Calculated properties

| compound | symmetry | case | functional | bulk modulus [GPa] | experiment |
|---|---|---|---|---|---|
| belloite (Cu(OH)Cl) | - | - | r2SCAN+rVV10 | 52 | bulk modulus 49.2 GPa (monoclinic Phase-I, powder, 300 K, high-pressure synchrotron XRD) |
| SrBiSbO6 | P312 | - | BLYP+D4 | 84 | - |
| triclinic RhIr3PbB4 | P-1 | - | PBE | 212 | - |
| monoclinic CsNbBr6 (caesium hexabromoniobate(V)) | C2/c | - | r2SCAN+rVV10 | 15 | - |
| hexagonal KHgSb | P63/mmc | - | r2SCAN | 24 | - |
| KBa4BiP2 | C2/c | no spin | r2SCAN+rVV10 | 23 | - |
| monoclinic BaZn(BF4)F3 | P21/m | - | r2SCAN+rVV10 | 58 | - |
| WAlN2 | P3m1 | - | PBEsol | 253 | - |
| cubic MgO (magnesium monoxide) | Fm-3m | - | PBEsol | 161 | bulk modulus 163 GPa (periclase, adiabatic) |
| B1 lead monoselenide | - | external pressure of 2 GPa | PBE | 56 | PbSe (cubic, Fm-3m) at ambient pressure: bulk modulus 47.7 GPa (from elastic constants) |
| hexagonal NbWCo6 | P-6m2 | - | r2SCAN | 285 | - |
| rhombohedral ordered GeS0.5Te0.5 | R3m | - | rev-vdW-DF2 | 40 | - |
| cubic CeS (cerium monosulfide) | Fm-3m | - | PBE | 87 | bulk modulus 82 GPa (static compression) |
| 3R-copper indium oxide | - | - | PBEsol | 134 | - |
| brucite MgH2O2 | P-3m1 | under +1.2% shear between [11-20] and [1-100] | PBE+D3(BJ) | 56 | unstrained MgH2O2 (brucite (CdI2-type, trigonal), P-3m1): bulk modulus 36.7 GPa (single crystal, 300 K, Brillouin spectroscopy) |
| cubic Ni3CdN | Pm-3m | - | PBEsol | 212 | - |
| RuIrGeSi | P4mm | - | PBEsol | 242 | - |
| tetragonal KNaTe | P4/nmm | - | PBEsol | 18 | - |
| Ni2SiO4 | Pnma | - | r2SCAN+U | 162 | bulk modulus 165.3 GPa (olivine, single crystal, 298 K, adiabatic, Hill average of single-crystal constants, Brillouin scattering) |
| LiI | Fm-3m | - | PBEsol | 23 | bulk modulus 18.8 GPa (NaCl type, mean cation polyhedral modulus, equals crystal's by symmetry) |
| tetragonal ordered Ta0.5Nb0.5C | P-4m2 | - | r2SCAN | 226 | - |
| orthorhombic Os3As2P4 | Pnnm | - | r2SCAN | 207 | - |
| 3C-carborundum | F-43m | -1.6% [110] uniaxial strain | PBEsol | 232 | unstrained SiC (B3, F-43m): bulk modulus 211 GPa (derived from elastic constants) |
| zinc-blende boron antimonide | - | - | PET-OMAD-S (machine-learned potential) | 99 | - |
| antifluorite dilithium telluride | - | - | PET-OMAD-S (machine-learned potential) | 28 | - |
| tetragonal TiNbSb | I4/mmm | - | PBE | 120 | - |
| NbZrTiN3 | P3m1 | - | PET-OMat-S (machine-learned potential) | 265 | - |
| tetragonal U2VN4 | I4/mmm | - | r2SCAN | 185 | - |
| cubic Pb2Si | Fm-3m | - | PBEsol | 47 | - |
| rhombohedral InAlNSb | R3m | - | PBEsol | 71 | - |
| Ag4Br3Cl | Pm-3m | - | GFN1-xTB (tight binding) | 55 | - |
| trigonal AgCu2Al | P-3m1 | - | r2SCAN | 125 | - |